First-principles data

At the r²SCAN+SOC level, tetragonal Cs2CuH5 [I4mm] shows a valence spin splitting of 1 meV and a conduction spin splitting of 0.00 meV.
At the PBEsol level, trigonal Sr2MgSe3 [P-3m1] shows a lowest optical phonon at the zone centre (negative if imaginary) of 76.95 cm⁻¹, a mean electronic relative permittivity of 5.937, a mean lattice thermal conductivity at 300 K of 3.423 W/(m K), a lattice thermal conductivity across the c axis at 300 K of 3.083 W/(m K), a lattice thermal conductivity along the c axis at 300 K of 4.104 W/(m K) and a mean lattice thermal conductivity at 300 K with a single isotope of each element of 3.493 W/(m K).
According to r2SCAN, trigonal Ba3Sc2MoO9 [P-3m1] has an electron mass (in the ab plane) of 1.2 m_e and an electron mass (along c) of 1.8 m_e.
At the HSE06 level, tetragonal RbAg2PSe4 [I-42m] shows a computed least direct gap of 1.76 eV and a computed band gap with spin-orbit coupling of 1.29 eV.
According to PBEsol+DMFT at 600 K, SnV2O6 [P-31m] has a magnetic ions' share of the states at the poorer edge of the gap by DMFT, taken as 0 if there is no gap or a wide band sets it of 0.00 %.
At the r²SCAN+rVV10 level, triclinic C6H18Cl2CoN18O4 [P1] shows an energy above hull of 431 meV/atom, a cohesive energy of 4.01 eV/atom and a density of 2.02 g/cm³.
At the r2SCAN level, CuAuGa2O4 [P-6m2] (at 600 K) shows a lattice thermal conductivity (a) of 8.3 W/(m K), a lattice thermal conductivity (b) of 8.3 W/(m K) and a lattice thermal conductivity (c) of 9.3 W/(m K).
According to MACE-MPA-0 (machine-learned potential), tetragonal HfCu [P4/nmm] has a shear modulus (Hill average) of 56.97 GPa, a Young's modulus (Hill average) of 149.5 GPa, an elastic constant C11 of 185.8 GPa, an elastic constant C12 of 97.66 GPa, an elastic constant C13 of 108.2 GPa and an elastic constant C33 of 194.2 GPa.
At the r2SCAN level, Mn2CoAl [F-43m] (+4.5% shear strain between [110] and [001]) (remark: without LO-TO splitting) shows a highest zone-center phonon of 361 cm-1.
At the HSE06 level, MgNiH3 [Pm-3m] shows a density of states within about 0.4 eV of the Fermi level of 0.100 states/eV per atom.
At the PBEsol+DMFT level, a neutral gold-site vacancy in tetragonal Ag2AuVS4 [I-42m] (32-atom cell) shows a largest lasting moment of a d shell in the paramagnet of 0.000 μB and a largest instantaneous moment of a d shell of 1.763 μB.
According to r2SCAN, Ca2AlNbO6 [P21/c] has an electron density of states mass of 2.1 m_e, an effective density of conduction states at 300 K of 7.8e+19 per cm³, a distance to the next conduction band of 0.02 eV, a hole mass of 4.2 m_e, a hole density of states mass of 12 m_e and an effective density of valence states at 300 K of 1e+21 per cm³.
According to r²SCAN with HSE06 band edges, a strontium-site vacancy in tetragonal Sr3O(CO4) [I4/mcm] (site 8h at 0.18 0.68 0, in the growth that favours it most) (remark: further charges may be stable) has a formation energy with Fermi level at valence band top (charge +2) of 1.22 eV, a formation energy with Fermi level at valence band top (charge +1) of 2.01 eV, a formation energy with Fermi level at valence band top (charge 0) of 2.84 eV, a formation energy with Fermi level at valence band top (charge -1) of 3.65 eV and a formation energy with Fermi level at valence band top (charge -2) of 4.91 eV.
According to MACE-MPA-0 (machine-learned potential), monoclinic Ti3Se5 [C2/c] has a formation energy of -1.11 eV/atom.
According to r2SCAN, Y2PdS [Cmcm] has an absorption of a small sphere in water (400 to 700 nm) of 25 μm²/μm³ and an absorption of a small sphere in water (700 to 1350 nm) of 9.5 μm²/μm³.
According to r2SCAN, orthorhombic TiW [Cmmm] has a states at the Fermi level per eV per atom of its element (Ti 3d) of 1.12 and a states at the Fermi level per eV per atom of its element (W 5d) of 0.74.
According to r²SCAN+U, triclinic NiGaO3 [P-1] (at 300 K) has a lattice thermal conductivity of 14 W/(m K), an isotopically pure lattice thermal conductivity of 14 W/(m K), a lattice thermal conductivity in 100 nm grains of 8.1 W/(m K), a lattice thermal diffusivity of 4.2 mm²/s, an isochoric heat capacity of 3.24 MJ/(m³ K) and a heat capacity weighted anharmonic linewidth percent of frequency of 1.5.
According to r2SCAN, rhombohedral Mn3Cr3S8 [R-3m] has a site moments (Cr) of 2.77 μB.
At the r2SCAN level, hexagonal Sc6Sn2Si [P-62m] shows a mean Bader basin volume (Sc) of 14.2 Å³, a mean Bader basin volume (Sn) of 41.3 Å³ and a mean Bader basin volume (Si) of 36.0 Å³.
At the r²SCAN+rVV10 level, WS2(0001) on a cubic PbTiO3(100) substrate shows a work of separation of 0.51 J/m², a shortest distance across of 2.88 Å and an interface dipole of -0.22 eV.
At the r2SCAN level, orthorhombic HfPb2GeO8 [Cmm2] (remark: doubtful) shows a mean electronic relative permittivity of 5.553 and a long-wavelength refractive index (mean over directions) of 2.357.
At the SCAN+rVV10 level, tetragonal Sr3MgSe4 [P4/mmm] (remark: doubtful: it includes the strain energy of another functional's geometry) shows a formation energy of -2.03 eV/atom.
According to r²SCAN+U, orthorhombic V3F10 [Pmma] has a volume of 12.9 Å³/atom.
According to r2SCAN, HfCo6Si4 [P-6m2] has a states at the Fermi level of 0.39 per eV per atom.
At the r²SCAN+rVV10 level, triclinic Cs2Ge2SiO7 [P-1] shows a magnetic moment of 0.00 μB/atom.
At the r2SCAN level, cubic LaCu7O12 [Im-3] (at 600 K) shows an isotopically pure lattice thermal conductivity of 8.4 W/(m K), an isochoric heat capacity of 3.97 MJ/(m³ K), a heat capacity weighted anharmonic linewidth percent of frequency of 2.0 and a cubic forces at classical thermal displacements percent of harmonic of 20.
According to r2SCAN, CaRuZn3 [Cmcm] (remark: elastically unstable) has an elastic constant (C44) of -17.7 GPa, an elastic constant (C55) of 28.7 GPa and an elastic constant (C66) of 53.2 GPa.
At the r²SCAN+SOC level, p-type carriers in chalcopyrite MgSiAs2 [I-42d] shows a highest power factor over relaxation time (with a coefficient of at least 100 microvolt per K, 300 K) of 10 ×10¹⁰ W/(m K² s).
According to r2SCAN, trigonal CaGaIrO6 [P-31c] (at 600 K) has a frequency below which heat is carried in 100 nm grains (50%) of 60 cm-1 and a frequency below which heat is carried in 100 nm grains (90%) of 181 cm-1.
At the r²SCAN+U level, Ba2YCoO5 [P21/c] shows a volume of 16.6 Å³/atom.
At the r2SCAN level, tetragonal TiV4Cr [P4/mmm] shows a resistivity times mean free path along worst axis of 20.1 ×10⁻¹⁶ Ω m² and a spin polarisation of current of 4 %.
At the r²SCAN+D4 level, ErPO4 [I41/amd] shows a volume of 11.5 Å³/atom. In experiments on it, the volume is 11.73 Å³/atom (diffraction).